CrFeCo₃RhSi₂ (Pmm2) by DFT (r2SCAN) => volume 11.6 A^3/atom
BN (F4̄3m) by DFT-PBE => volume 6.0 A^3/atom [experiment: volume 5.91 Å³/atom (diffraction)]
Co₄NiPtGa₆ (I4/mmm), under an applied pressure of 5 GPa by HISS => volume 11.6 A^3/atom
LaSiAl₃ (I4mm) by DFT-PBEsol => volume 19.8 A^3/atom
Ni₂Si (Pnma) by RPBE => volume 11.3 A^3/atom [experiment: volume 10.87 Å³/atom (diffraction)]
D022 TaPd₃, +3% isotropic strain within the (001) plane by TM => volume 15.5 A^3/atom [experiment: unstrained TaPd3 (I4/mmm): volume 15.01 Å³/atom (diffraction)]
YGe₂ (P2₁/m) by vdW-DF3-opt1 => volume 20.8 A^3/atom
4H-SrMnO₃ (P6₃/mmc) by r2SCAN+U => volume 11.7 A^3/atom [experiment: volume 11.64 Å³/atom (diffraction)]
spinel Ni₂GeO₄ by hybrid DFT (HSE06) => volume 9.9 A^3/atom
Hg₂Mg₄S₃Se₃ (P3m1) by hybrid DFT (HSE06) => volume 25.5 A^3/atom
Ni₄Cu₂InGa (I4/mmm) by DFT (r2SCAN) => volume 12.2 A^3/atom
PtNi₄Al₅ (P4/mmm) by DFT-PBEsol => volume 12.2 A^3/atom
Ag₆AuIn₂ (C2/m) by DFT (r2SCAN) => volume 18.2 A^3/atom
Rb₄Hf₅O₁₂ (P3̄m1) by DFT (r2SCAN) => volume 14.7 A^3/atom
NiIn₂O₅ (C2/m) by r2SCAN+U => volume 11.5 A^3/atom
Mo₂W₂S₇Te (P3m1), +0.8% [112̄0] uniaxial strain by HSE06+D3 => volume 18.7 A^3/atom
cubic HgTe (F4̄3m) by PET-OMAD-S (machine-learned potential) => volume 34.7 A^3/atom [experiment: volume 33.85 Å³/atom (diffraction)]
Sc₄CuIn₃ (P4/mmm) by DFT (r2SCAN) => volume 21.0 A^3/atom
YZrRhCu (F4̄3m) by DFT (r2SCAN) => volume 18.9 A^3/atom
SrPdAl3 (I4mm) by PET-OMat-S (machine-learned potential) => volume 21.2 A^3/atom
LaCe₂Ge (P2₁/m) by DFT (r2SCAN) => volume 27.4 A^3/atom
CuCr₂O₄ (I4₁/amd) by hybrid DFT (HSE06) => volume 10.1 A^3/atom [experiment: volume 10.10 Å³/atom (293 K, diffraction)]
ScRuRh₂B (P4/mmm) by revTPSS => volume 13.6 A^3/atom
Ca₅GeP₂ (Pnma) by DFT (r2SCAN) => volume 26.4 A^3/atom